| Element | Ionization energy (eV) |
|---|---|
| sulfur | 10.36 |
| titanium | 6.83 |